Q: What does a photodiode's simulation (drift-diffusion, with HSE06's gap and carriers and r2SCAN+rVV10's spectrum) give for In2SbSe2 in C2/m, no. 12 (wavelength: 980, thickness: 1000, diameter: 20, bias: 1, gap: HSE06, bands: hse06) (remark: for evenly absorbed light, since the calculation absorbs none)?
A: The photodiode bandwidth is 1.98 GHz and the saturation current density is 310.5 A/cm².

Q: What does r2SCAN+D3(BJ) give for CO2 in P42/mnm (at 2 GPa) (remark: doubtful: two programs disagree under rVV10)?
A: The hole mass (harmonic mean over directions) is 2.389 m_e.

Task: estimate the r2SCAN with HSE06 band edges result for a F vacancy (V(F)) in Mg2(BO3)F in Pnma, no. 62 (remark: further charges may be stable).
Answer: emission width at 300 K (hole capture at charge 0) 0.88 eV

Task: estimate the r²SCAN result for Y4AuGe8 in Pmm2, no. 25.
Answer: reflectance (450 nm) 52 %, reflectance (550 nm) 56 %, reflectance (633 nm) 58 % and reflectance (650 nm) 58 %

Q: What does r²SCAN give for Rh2Pd13 in P-1, no. 2?
A: The nearest neighbours (Rh–Rh) is 2.69 Å, the nearest neighbours (Pd–Pd) is 2.73 Å and the nearest neighbours (Rh–Pd) is 2.73 Å.

Q: What does r²SCAN give for Ca3In2Si3O12 in Ia-3d?
A: The volume is 11.7 Å³/atom.
In the lab, it shows a volume of 11.74 Å³/atom (diffraction).

Task: estimate the r2SCAN+rVV10 result for Tl3Bi3NpS8 in R-3m, no. 166.
Answer: mean electron mass 0.24 m_e

Q: What does r2SCAN+rVV10 give for TaPo2Cl6 in P-1, no. 2?
A: The mean Bader basin volume (Ta) is 10.8 Å³, the mean Bader basin volume (Po) is 36.5 Å³ and the mean Bader basin volume (Cl) is 29.2 Å³.

Q: What does r²SCAN give for RuRh5B4 in C2/m, no. 12?
A: The energy of formation is -0.33 eV/atom.

Task: estimate the r2SCAN+rVV10 result for BaLaAgTeS2 in Cmcm.
Answer: band centre from the valence band top (filled shells, La 4f) -1.47 eV, electrons per atom (filled shells, Te 5s) 1.8, band centre from the valence band top (filled shells, Te 5s) -10.52 eV, electrons per atom (filled shells, Te 5p) 4.9, band centre from the valence band top (filled shells, Te 5p) -1.99 eV and electrons per atom (filled shells, S 3p) 5.0

Q: What does r²SCAN give for Sr2LuRuO6 double perovskite?
A: The mean Bader basin volume (Sr) is 16.3 Å³, the mean Bader basin volume (Lu) is 11.3 Å³, the mean Bader basin volume (Ru) is 9.7 Å³ and the mean Bader basin volume (O) is 13.3 Å³.

Q: What does r2SCAN+rVV10 give for C24H24Cl6Sb in P-1?
A: The states at the Fermi level per eV per atom of its element (C 2p) is 0.097, the states at the Fermi level per eV per atom of its element (Sb 5s) is 0.001, the states at the Fermi level per eV per atom of its element (Sb 5p) is 0.00, the states at the Fermi level per eV per atom of its element (H 1s) is 0.004 and the states at the Fermi level per eV per atom of its element (Cl 3p) is 0.001.

Task: estimate the r²SCAN result for Ba2Au4In2Al in I4/mmm, no. 139.
Answer: mean Bader charge (Ba) 1.34 e, mean Bader charge (Au) -1.14 e, mean Bader charge (In) 0.13 e and mean Bader charge (Al) 1.61 e

Q: What does vdW-DF-cx give for Ag7PbP3S12 in P2_1/c, no. 14?
A: The volume is 20.9 Å³/atom.
Experimentally, it has a volume of 21.37 Å³/atom (293 K, diffraction).

Task: estimate the r²SCAN result for Ba3Fe2PbO9 in P-3m1, no. 164.
Answer: volume 13.3 Å³/atom

Q: What does r²SCAN give for LaAgZn3 in P6_3/mmc, no. 194?
A: The field gradient Vzz (La) is -0.82 ×10²¹ V/m², the field gradient's asymmetry (La) is 0.00, the quadrupole coupling size (La) is 4.09 MHz, the highest NQR line (La) is 0.876 MHz, the field gradient Vzz (Ag) is -1.86 ×10²¹ V/m² and the field gradient's asymmetry (Ag) is 0.00.

Q: What does HSE give for a (010)-oriented surface of YNbO2(SeO3)2 in Cmce, no. 64 (terminated by half a plane of O, with O beneath, from the bulk band edges)?
A: The surface ionization energy is 7.85 eV.

Q: What does r2SCAN+rVV10 give for InAsSe in Cmc2_1, no. 36?
A: The net moment is 0.00 μB/atom.

Task: estimate the HSE result for Cs2VTe2S in C2/m, no. 12.
Answer: computed least direct gap 1.97 eV, computed band gap with spin-orbit coupling 1.79 eV and computed least direct gap with spin-orbit coupling 1.89 eV

Q: What does r²SCAN give for MgIr4Zn2Sn in P4/mmm, no. 123?
A: The mean Bader basin volume (Mg) is 4.7 Å³, the mean Bader basin volume (Ir) is 19.8 Å³, the mean Bader basin volume (Zn) is 10.1 Å³ and the mean Bader basin volume (Sn) is 12.9 Å³.

Q: What does r²SCAN give for Co3SnB in Pm-3m?
A: The states at the Fermi level is 0.39 per eV per atom.

Q: What does PBEsol+SOC give for V3Mo5 in P4/mmm?
A: The density of states within about 0.2 eV of the Fermi level is 0.592 states/eV per atom.

Q: What does r²SCAN give for Cs4Sr4P2BiAs in I4mm, no. 107?
A: The hole mass (harmonic mean over directions) is 1.030 m_e, the highest zone-centre vibration of the computed cell is 195.8 cm⁻¹ and the energy of mixing from Cs2Sr2PAs and Cs2Sr2PBi in the P4mm structure is 2.245 meV/atom.

Task: estimate the GGA-PBEsol result for CsKLi2ZrSe4 in P2, no. 3 (-1% strain applied along the [100] axis).
Answer: lowest optical phonon at the zone centre (negative if imaginary) 25.80 cm⁻¹, mean electronic relative permittivity 4.260 and long-wavelength refractive index (mean over directions) 2.064

Task: estimate the r2SCAN+rVV10 result for Cs2CoPd2Se4 in Fmmm.
Answer: mean Bader basin volume (Cs) 36.6 Å³, mean Bader basin volume (Co) 14.6 Å³, mean Bader basin volume (Pd) 20.6 Å³ and mean Bader basin volume (Se) 30.5 Å³

Q: What does GGA-PBEsol give for Hf3InB in Pm-3m, no. 221?
A: The lowest optical phonon at the zone centre (negative if imaginary) is 116.9 cm⁻¹ and the electrons' mean free path at 300 K is 3.624 nm.

Task: estimate the r²SCAN result for Sr2ScNbO6 in C2/m.
Answer: electrons per atom (filled shells, Sc 3d) 1.2, band centre from the valence band top (filled shells, Sc 3d) -2.42 eV, electrons per atom (filled shells, Nb 4d) 2.5, band centre from the valence band top (filled shells, Nb 4d) -3.42 eV, electrons per atom (filled shells, O 2p) 5.1 and band centre from the valence band top (filled shells, O 2p) -1.81 eV

Task: estimate the r²SCAN result for Ca2Pd4Sn3As in P-4m2, no. 115.
Answer: elastic constant (C11) 95.7 GPa, elastic constant (C12) 72.6 GPa, elastic constant (C13) 85.9 GPa, elastic constant (C33) 116 GPa, elastic constant (C44) 8.0 GPa and elastic constant (C66) 14.0 GPa

Q: What does r2SCAN+rVV10 give for K3TeCl in P21/m?
A: The mean electron mass is 0.42 m_e.

Q: What does r²SCAN give for CaC2N2Se2 in C2/c, no. 15 (+2.4% strain applied along the [010] axis)?
A: The lowest optical phonon at the zone centre (negative if imaginary) is 47.30 cm⁻¹.

Task: estimate the HSE result for a C-for-P substitution (C(P)) in ZnSnP14 in Pnma, no. 62 (Wyckoff position 8d at (0.02, 0.58, 0.85)).
Answer: transition level above valence band (0/-1) 0.40 eV and transition level below conduction band (0/-1) 1.48 eV

Task: estimate the HSE result for interstitial Ba (Ba(i)) in Ba3SrO4 in Cmmm, no. 65 (remark: further charges may be stable).
Answer: transition level above valence band (+2/+1) 3.40 eV, transition level below conduction band (+2/+1) 0.00 eV, transition level above valence band (+1/0) 3.40 eV and transition level below conduction band (+1/0) 0.00 eV